Computed values

Q: What does DFT-r2SCAN give for Sc4SnC2Bi (P-6m2, #187)?
A: The resistivity times mean free path along worst axis is 120 ×10⁻¹⁶ Ω m².

Q: What does r2SCAN+rVV10 give for Cu4OI2 (Cm, #8)?
A: The formation energy is -0.3 eV/atom.

Q: What does DFT-HSE06 give for ZrVGa intermetallic (I4/mmm, #139) (on the lattice of ZrVSn) (remark: without LO-TO splitting)?
A: The highest zone-center phonon is 222 cm-1.

Task: estimate the DFT-r2SCAN result for NiAu2Zn4 intermetallic (I4/mmm, #139).
Answer: permittivity at 633 nm (ε1) -11 and permittivity at 633 nm (ε2) 9.0

Task: estimate the DFT-r2SCAN result for Ag3AuZn4 intermetallic (I4/mmm, #139).
Answer: mean Bader basin volume (Ag) 17.5 Å³, mean Bader basin volume (Au) 20.8 Å³ and mean Bader basin volume (Zn) 12.7 Å³

Task: estimate the r2SCAN+rVV10 result for a film of tetragonal AgLaOS(001) on tetragonal PbTiO3(100).
Answer: work of separation 1.26 J/m², shortest distance across 2.46 Å and interface dipole -1.68 eV

Task: estimate the optB88-vdW result for lithium strontium aluminum nitride (LiSrAl3N4) (P-1, #2).
Answer: calculated least direct gap 3.21 eV

Task: estimate the DFT-r2SCAN result for Ca2YPt2 intermetallic (P4/mbm, #127).
Answer: states at the Fermi level 0.71 per eV per atom

Task: estimate the DFT-r2SCAN result for scandium zinc nitride (Sc2ZnN) (Cmcm, #63).
Answer: formation energy -1.2 eV/atom

Q: What does DFT-r2SCAN give for strontium copper tantalum oxide (Sr2CuTaO6) (C2/m, #12)?
A: The hydrostatic bulk modulus is 93.8 GPa.

Task: estimate the DFT-r2SCAN result for radium protactinium americium oxide (Ra2PaAmO6) (Fm-3m, #225).
Answer: formation energy -3.4 eV/atom

Task: estimate the DFT-r2SCAN result for NbNi6Al intermetallic (P4/mmm, #123).
Answer: phonon energy below which half of the resistivity at 77 K lies 19 meV

Q: What does DFT-r2SCAN give for Ti5Zn2Sn (I4/mmm)?
A: The field gradient Vzz (Zn) is -4.83 ×10²¹ V/m², the field gradient's asymmetry (Zn) is 0.00, the quadrupole coupling size (Zn) is 14.2 MHz, the highest NQR line (Zn) is 4.27 MHz, the field gradient Vzz (Sn) is 2.06 ×10²¹ V/m² and the field gradient's asymmetry (Sn) is 0.00.

Q: What does DFT-r2SCAN give for potassium lithium gold fluoride (K3Li2AuF9) (C2/m, #12)?
A: The electron mass (at 7° from the normal to the bc plane) is 3.1 m_e, the electron mass (along b) is 5.3 m_e and the electron mass (at 7° from c) is 8.6 m_e.

Task: estimate the DFT (LDA) result for SnZn3 intermetallic (Pm-3m, #221).
Answer: density of states within about 0.2 eV of the Fermi level 0.353 states/eV per atom, shear modulus (Hill average) 6.81 GPa, Young's modulus (Hill average) 19.86 GPa, elastic constant C11 112.3 GPa, elastic constant C12 58.84 GPa and elastic constant C44 1.33 GPa

Q: What does DFT-r2SCAN give for NbCu4 intermetallic (C2/m, #12)?
A: The magnetic moment is 0.0 μB/atom.

Q: What does DFT-PBEsol give for MnCu14Zn intermetallic (Amm2, #38)?
A: The density of states within about 0.4 eV of the Fermi level is 0.412 states/eV per atom, the spin polarisation near the Fermi level is -27.52 % and the largest spin moment on one atom is 3.477 μB.

Q: What does r2SCAN with HSE06 band edges give for C on O's site in La3ONS2 (C2/m) (remark: further charges may be stable)?
A: The zero phonon line (electron capture at charge +3) is 1.52 eV, the relaxation energy (electron capture at charge +3) is 1.06 eV, the mean phonon energy (electron capture at charge +3) is 18 meV, the lower bound on the Huang Rhys factor (electron capture at charge +3) is 58.2 and the classical barrier to nonradiative capture (electron capture at charge +3) is 0.05 eV.

Task: estimate the DFT-r2SCAN result for Co2Pd2Pt intermetallic (Immm, #71).
Answer: quadrupole coupling size (Pd) 30.0 MHz and highest NQR line (Pd) 8.44 MHz

Task: estimate the r2SCAN+U result for NiCrO4·H2O (C2/c, #15).
Answer: Neel temperature 25 K, mean field temperature 48 K and Curie Weiss temperature -67 K

Q: What does DFT-r2SCAN give for CuPdSe3 (P21/m)?
A: The nearest neighbours (Cu–Se) is 2.35 Å and the nearest neighbours (Pd–Se) is 2.50 Å.

Task: estimate the DFT-r2SCAN result for copper palladium telluride (CuPd2Te4) (C2/m, #12).
Answer: elastic constant (C46) -5.3 GPa

Task: estimate the DFT-r2SCAN result for NbSiP (I4/mmm, #139).
Answer: states at the Fermi level per eV per atom of its element (Nb 4d) 0.79, states at the Fermi level per eV per atom of its element (Si 3p) 0.089 and states at the Fermi level per eV per atom of its element (P 3p) 0.10

Task: estimate the r2SCAN+rVV10 result for Ga2Te2Se (Cc, #9).
Answer: energy above hull 30 meV/atom, cohesive energy 3.22 eV/atom, density 5.36 g/cm³ and formation energy with spin-orbit coupling -0.456 eV/atom

Q: What does r2SCAN+rVV10 with HSE06 band edges give for substitutional Pt on the Mo site in 2H-MoS2 (P6_3/mmc, #194)?
A: The zero phonon line (electron capture at charge 0) is 0.75 eV, the relaxation energy (electron capture at charge 0) is 0.15 eV, the mean phonon energy (electron capture at charge 0) is 24 meV, the lower bound on the Huang Rhys factor (electron capture at charge 0) is 6.1, the classical barrier to nonradiative capture (electron capture at charge 0) is 0.62 eV and the emission peak if radiative (electron capture at charge 0) is 0.61 eV.

Task: estimate the rev-vdW-DF2 result for LaYCo2Ge2Si4 (Amm2, #38).
Answer: calculated band gap 0.0 eV

Experiment gives undoped Mg2SiO4 (forsterite, Pnma) a band gap of 8.7 eV (300 K, normal-incidence specular reflectance).
Task: estimate the DSH result for substitutional C on the Si site in Mg2SiO4 (P-3m1, #164) (1 in 4).
Answer: calculated widest gap near the Fermi level 8.634 eV and calculated gap between filled and empty levels 8.634 eV

Task: estimate the DFT-r2SCAN result for PdNi2Sn4 intermetallic (R-3m, #166) (at 4 GPa).
Answer: lattice constant a 4.106 Å, lattice constant c 26.52 Å, density 8.986 g/cm³, mean distance to the nearest neighbour 2.590 Å, shortest distance from Pd to its first shell of neighbours 2.621 Å and longest distance from Pd to its first shell of neighbours 2.740 Å

Q: What does DFT (LDA) give for half-Heusler ErPdBi (remark: 4f levels left out)?
A: The calculated band gap is 0.0 eV.

Q: What does DFT-HSE06 give for lithium barium platinum oxide (LiBa2PtO6) (Fm-3m, #225)?
A: The sizes of the largest moments within atomic spheres (Pt) is 0.90 μB and the sizes of the largest moments within atomic spheres (O) is 0.25 μB.

Task: estimate the BLYP result for Ta2Ru (I4/mmm).
Answer: resistivity times mean free path, ρλ (in the basal plane) 7.326 10⁻¹⁶ Ω m² and resistivity times mean free path, ρλ (along c) 11.63 10⁻¹⁶ Ω m²

Experimentally, UAsTe (I4/mmm) has a volume of 24.79 Å³/atom (diffraction).
Task: estimate the DFT (LDA) result for UAsTe (I4/mmm, #139).
Answer: volume 23 Å³/atom